Calculated properties

Crystal  Symmetry  System  lab value  Method  Remark  Result
MgRh2BiO6  R3  -  -  PBEsol+DMFT  -  largest lasting moment of a d shell in the paramagnet 0.082 μB; largest instantaneous moment of a d shell 1.166 μB
scandium hafnium nitride ScHf4N4  I4/m, no. 87  -  -  PET-OMat-S (machine-learned potential)  -  volume 13 Å³ per atom
Mn3GeN  I4/mcm, no. 140  -  saturation moment per atom 0.158 μB (T4 tetragonal, approximate, extrapolated to 0 K and infinite field)  r²SCAN  -  largest atomic moment 3.24 μB; magnetisation 0.60 T; size of the spin polarisation at Fermi level 24 %; lead of parallel spins over the best other order -220 meV per magnetic atom
Sc12Ni6Pd  Im-3  -  -  r²SCAN  -  states at the Fermi level per eV per atom of its element (Sc 3d) 0.98; states at the Fermi level per eV per atom of its element (Ni 3d) 0.33; states at the Fermi level per eV per atom of its element (Pd 4d) 0.049
cesium potassium protactinium bromide CsKPaBr6  P-31c, no. 163  -  -  r2SCAN+rVV10  -  energy above hull 65 meV/atom; cohesive energy 3.79 eV/atom; density 3.76 g/cm³; formation energy with spin-orbit coupling -1.849 eV/atom
Ba3S4I2  C2/c, no. 15  O at the I position, Δμ from equilibrium with the host's decomposition products  -  r2SCAN+rVV10 with HSE06 band edges  further charges may be stable  formation energy with Fermi level at valence band top (charge +1) 3.40 eV; formation energy with Fermi level at valence band top (charge 0) 3.21 eV; formation energy with Fermi level at valence band top (charge -1) 4.04 eV
yttrium oxyorthogermanate (Y2GeO5)  C2/c, no. 15  holes  -  HSE06 + spin-orbit coupling  -  Seebeck coefficient at 600 K (doping 1e+18 per cm³) 738 μV/K; Seebeck coefficient at 600 K (doping 1e+19 per cm³) 540 μV/K; Seebeck coefficient at 600 K (doping 1e+20 per cm³) 341 μV/K; Seebeck coefficient at 600 K (doping 1e+21 per cm³) 133 μV/K
Ca2MnAu4Ga3  P-4m2  -  -  r²SCAN  -  formation energy -0.6 eV per atom
Pu2Ti2O7  C2/m  -  -  r²SCAN  -  electron effective mass 6.60 electron masses
potassium silver niobium sulfide K2AgNbS4  Fddd, no. 70  -  -  HSE06  -  theoretical band gap 3.1 eV
barium strontium niobium oxide BaSrNb2O6  P4/mmm, no. 123  -  -  r²SCAN  -  states at the Fermi level per eV per atom of its element (Ba 5d) 0.052; states at the Fermi level per eV per atom of its element (Sr 4d) 0.043; states at the Fermi level per eV per atom of its element (Nb 4d) 0.99; states at the Fermi level per eV per atom of its element (O 2p) 0.055
cryolite-type Na3TiF6  -  -  -  r2SCAN+U  -  magnetic moment 0.1 μB per atom
cubic BaSe(100)/monoclinic Y2GeO5(10-1) interface  -  -  -  r2SCAN+rVV10  -  work of separation 1.08 J/m²; shortest distance across 2.55 Å; interface dipole -1.05 eV
RbCdF3  R-3c  -  -  r²SCAN  -  distance to the next valence band 0.00 eV
YBiO2Br2  P4mm, no. 99  -  -  r2SCAN+rVV10  -  hole mass (in the ab plane) 1.2 m_e; hole mass (along c) 8.1 m_e
cotunnite hafnium(IV) oxide  Pnma, no. 62  -1.2% isotropic strain within the (001) plane  unstrained HfO2 (P21/c): volume 11.53 Å³/atom (diffraction)  r2SCAN+SOC  -  volume 10 Å³ per atom